Calculations on LiZrPt (Cmcm) with r2SCAN yield a spectral extent of optical hyperbolicity of 0.00 eV and an interband ε$_{2}$ averaged over 800–2500 nm of 30. Calculations on Pnma Sr$_{3}$SiO(010) covered by R-3m PtCoO$_{2}$(0001) with r²SCAN+rVV10 with HSE06 band edges (remark: this method failed a lab check: a barrier's change between two metals on one substrate) yield a Φ$_{Bn}$ of 0.91 eV and a Φ$_{Bp}$ of -0.22 eV. With r2SCAN, we obtain for Mo$_{5}$V$_{6}$Nb (Cmmm, #65) a zz component of the Nb electric-field-gradient tensor in its principal axis system of -0.94 ×10²¹ V/m², a niobium electric field gradient (EFG) asymmetry parameter of 0.24, a Nb NQCC (absolute value) of 7.31 MHz and a highest pure quadrupole resonance frequency of niobium of 1.21 MHz. With r2SCAN, we obtain for CaPd3Au2 (P6/mmm) an elastic shear modulus of 46.2 GPa, a modulus of elasticity in tension of 123 GPa, a Poisson's coefficient ν of 0.33, a calculated density of 11 g/cm3, a bulk modulus under hydrostatic loading of 119 GPa and a universal anisotropy index (5G_V/G$_{R}$ + K$_{V}$/K$_{R}$ − 6) of 0.28. Calculations on CoY$_{2}$Si$_{2}$ (C2/m, #12) with r2SCAN yield a net spin moment of 0.3 Bohr magnetons per atom. With r2SCAN, we obtain for Al$_{2}$CuIr$_{2}$NiTi$_{2}$ (P-4m2, #115) a ⟨V$_{Bader}$⟩(Ti) of 9.0 Å^3, a ⟨V$_{Bader}$⟩(Ni) of 14.1 Å^3, a ⟨V$_{Bader}$⟩(Ir) of 26.0 Å^3, a ⟨V$_{Bader}$⟩(Cu) of 13.8 Å^3 and a ⟨V$_{Bader}$⟩(Al) of 5.9 Å^3. With r²SCAN+rVV10, we obtain for CdCuRbS$_{2}$ (Cmme, #67) an avg. Bader charge (Rb) of 0.83 e, an avg. Bader charge (Cu) of 0.33 e, an avg. Bader charge (Cd) of 0.84 e and an avg. Bader charge (S) of -1.00 e. With r2SCAN, we obtain for alpha-quartz GeO2 (P3121) (-1.5% biaxial strain in the (0001) plane) (remark: without LO-TO splitting) a highest-frequency Γ mode without LO–TO splitting of 941 cm⁻¹. In the lab, unstrained GeO2 (P3121) shows a highest zone-centre phonon of 960 cm⁻¹ (Raman). With r2SCAN, we obtain for AmNa$_{8}$Si$_{6}$O$_{18}$ (R-3m, #166) a net spin moment of 0.2 Bohr magnetons per atom. Calculations on InNi$_{2}$Y$_{2}$ (Cmmm, #65) with r2SCAN yield a zz component of the Y electric-field-gradient tensor in its principal axis system of -1.80 ×10²¹ V/m², an yttrium electric field gradient (EFG) asymmetry parameter of 0.35, a zz component of the Ni electric-field-gradient tensor in its principal axis system of 5.06 ×10²¹ V/m², a nickel electric field gradient (EFG) asymmetry parameter of 0.65, a Ni NQCC (absolute value) of 19.8 MHz and a highest pure quadrupole resonance frequency of nickel of 10.6 MHz. With r²SCAN+rVV10 shifted to the HSE06 gap, we obtain for C$_{7}$H$_{11}$N$_{3}$O$_{4}$ (P2$_{1}$, #4) an index of refraction at 30° to the a-axis for a wavelength of 589 nm of 1.54, a RI at 589 nm (32° from the c axis) of 1.65 and a n (E ∥ b, λ = 589 nm) of 1.73. With r2SCAN, we obtain for Ga$_{4}$Pt$_{2}$YGd (Amm2, #38) a DOS at the Fermi level (SOC included) of 0.35 per eV per atom.